Calculated properties

Within r²SCAN, the (301) surface of Co8Ge in I4/mmm (ending in Co8Ge over Co8Ge) is found to have a surface energy σ of 1.97 J m-2.
Within r2SCAN+U, Ba2NdMoO6 in P-1 is found to have a vibrational Helmholtz energy A_vib at 50 K of 49 meV atom⁻¹, a vibrational Helmholtz energy A_vib at 100 K of 46 meV atom⁻¹, a vibrational Helmholtz energy A_vib at 200 K of 31 meV atom⁻¹, a vibrational Helmholtz energy A_vib at 298 K of 7 meV atom⁻¹, a vibrational Helmholtz energy A_vib at 600 K of -105 meV atom⁻¹ and a vibrational Helmholtz energy A_vib at 1000 K of -311 meV atom⁻¹.
Within r2SCAN+U+rVV10, ClNiO2 in P-1, no. 2 is found to have an average volume per atom of 14.2 Å^3/atom.
Within r2SCAN+U, Ni3Sn2V(PO4)6 in R3 is found to have a formation enthalpy of -2.13 eV atom⁻¹.
Within r2SCAN+rVV10, Y5Si3(0001) on top of indium(101) is found to have a work of separation W_sep of 2.24 J m-2, a closest atomic contact across the interface of 2.76 Å and a work function difference (Y5Si3 minus In) of -1.70 eV.
BaPtGa6 in P4/mmm was studied in r²SCAN, where its spectral width of the hyperbolic regime equals 0.00 eV and its mean imaginary dielectric constant ε₂ due to interband transitions at wavelengths of 800 to 2500 nm equals 40.
Within PBEsol+DMFT, Ag3AlCo2Cu2 in P4mm, no. 99 is found to have a largest persistent d-electron local moment in the paramagnet of 1.600 Bohr magnetons and a largest unscreened (instantaneous) d-shell local moment of 1.836 Bohr magnetons.
Within PBEsol+U, ordered Sr3.5Ca0.5IrO6 in R32, no. 155 is found to have a static dielectric constant ε0 of 16.3.
CoO24P6Sb3 in P1, no. 1 was studied in HSE06, where its max abs(m) in Co atomic spheres equals 3.19 Bohr magnetons and its max abs(m) in O atomic spheres equals 0.10 Bohr magnetons.
Within SevenNet-0 (machine-learned potential), K3NaO2 in P-4m2 is found to have a lowest zone-center optical phonon frequency (negative if imaginary) of -29.98 cm^-1.
Ga2S4Sb in P4/nnc, no. 126 was studied in HSE06 with spin-orbit coupling where it matters, averaged at 300 K, over all directions, where its average hole effective mass (HSE06) equals 2.46 m0.
Al5As2P3 in R3m (+1.5% biaxial strain in the (0001) plane) was studied in SCAN+rVV10, where its calculated VBM–CBM gap equals 1.66 eV.
Within r²SCAN, Au8Sn3 in C2/m is found to have an imaginary dielectric function ε2 (interband only) at 0.5 eV of 106, an imaginary dielectric function ε2 (interband only) at 0.75 eV of 74, an imaginary dielectric function ε2 (interband only) at 1 eV of 50, an imaginary dielectric function ε2 (interband only) at 1.25 eV of 38, an imaginary dielectric function ε2 (interband only) at 1.5 eV of 30 and an imaginary dielectric function ε2 (interband only) at 2 eV of 19.
CsLi2Ca2Br7 in I4/mmm was studied in r2SCAN+rVV10, where its EFG tensor eigenvalue Vzz for Cs equals -1.09 ×10²¹ V/m², its η of the EFG at Cs equals 0.00, its Cs quadrupolar coupling magnitude equals 0.091 MHz, its highest nuclear quadrupole resonance frequency of cesium equals 0.019 MHz, its EFG tensor eigenvalue Vzz for Li equals -0.026 ×10²¹ V/m² and its η of the EFG at Li equals 0.00.
Within r²SCAN, AgInTiS3 in Cmcm is found to have an EFG tensor eigenvalue Vzz for Ti of 3.24 ×10²¹ V/m², a η of the EFG at Ti of 0.35, a Ti quadrupolar coupling magnitude of 19.4 MHz and a highest nuclear quadrupole resonance frequency of titanium of 4.10 MHz.
lanthanum vanadate (011) on top of copper indium sulfide (101) was studied in r2SCAN+rVV10, where its work of separation W_sep equals 0.547 J m-2, its closest atomic contact across the interface equals 2.21 Å and its interface dipole potential step ΔV equals -1.27 eV.
defect chalcopyrite Al2CdTe4 was studied in HSEsol, where its calculated Eg (direct) equals 2.54 eV, its calculated fundamental gap including spin–orbit effects equals 2.24 eV, its density ρ equals 5.05 g/cm³ and its E_hull (compound itself excluded from the hull) equals -24 meV atom⁻¹. Experiment gives Al2CdTe4 (I-4) a density of 5.1 g/cm³ (defect chalcopyrite, structure uncertain).
Within DD-RSH-CAM, a cobalt dopant on a zinc site in indium gallium zinc oxide in R3m, no. 160 (remark: further charges may be stable) is found to have a photoluminescence linewidth at 300 K for recombination of a valence-band hole with the defect in charge state 0 of 0.73 eV.
W4Se3Te5 in Cm was studied in rev-vdW-DF2, where its electron band mass equals 0.47 m0.
Ta substituting for Sr in SrLaSi4 in I-4m2 (1 in 9) was studied in PET-MAD-S 1.6 (machine-learned potential), where its substitution energy equals 3.39 eV.
Within r2SCAN+rVV10, BH8N in Pma2, no. 28 is found to have a hole effective mass along [001] of 0.56 m0, a mh* (∥ a) of 9.2 m0 and a hole effective mass along [010] of 15 m0.
Ba2CuSb3 in Fmmm was studied in r2SCAN+rVV10, where its Fermi-level density of states equals 0.30 per eV per atom.
AgBa2GaS4 in P21/c, no. 14 was studied in r2SCAN+rVV10, where its EFG tensor eigenvalue Vzz for Ag equals -8.91 ×10²¹ V/m², its η of the EFG at Ag equals 0.52, its EFG tensor eigenvalue Vzz for Ga equals 1.97 ×10²¹ V/m², its η of the EFG at Ga equals 0.76, its Ga quadrupolar coupling magnitude equals 8.13 MHz and its highest nuclear quadrupole resonance frequency of gallium equals 4.44 MHz.
Within r2SCAN+rVV10, Mg2PtO4 in Imma is found to have an average volume per atom of 10.9 Å^3/atom.
Within r²SCAN, Ba6F34Mg11 in P-1, no. 2 is found to have a Pugh's ratio B/G of 1.78, a longitudinal wave velocity of 5.23 km s⁻¹, a shear sound velocity of 2.97 km s⁻¹, a mean sound speed of 3.30 km s⁻¹, a characteristic Debye temperature Θ of 416 K and an amorphous limit of the lattice thermal conductivity of 1.1 W/mK.
Within HSE06, O8TiV3 in P1, no. 1 is found to have a calculated VBM–CBM gap of 1.88 eV.
MgLaAgSi2 in I-4m2 was studied in LDA, where its formation enthalpy equals -0.53 eV atom⁻¹.
Within optB88-vdW, tungsten phosphide in P-6m2, no. 187 is found to have an average volume per atom of 14.8 Å^3/atom. Experiment gives WP (Pnma) a volume of 14.39 Å³/atom (diffraction).
AlScSe3 in C2/m, no. 12 was studied in r²SCAN, where its ionisation energy of a hydrogen-like donor equals 75.8 meV, its orbit radius of a donor electron in the hydrogenic model equals 6.4 Å and its static dielectric constant for point-charge screening equals 14.2.
Ag4CdF16K2(100) surface in P422, no. 89 was studied in r²SCAN (remark: may be polar), where its surface energy σ equals 0.35 J m-2.
Within r²SCAN, the (10-11) surface of Ba(BF4)3 in P63/m (ending in half a plane of F over half a plane of F, F (out of BF), B (out of BF), half a plane of F, B, half a plane of F and 3 F) (remark: The work function lies outside the usual range, so it may be wrong) is found to have a direction-averaged surface stress (tensile positive) of 0.2 N/m.
Within PBEsol+D3(BJ), ordered In0.2Ga0.6Al0.2P in Cm, no. 8 is found to have a calculated minimum direct energy gap of 1.378 eV.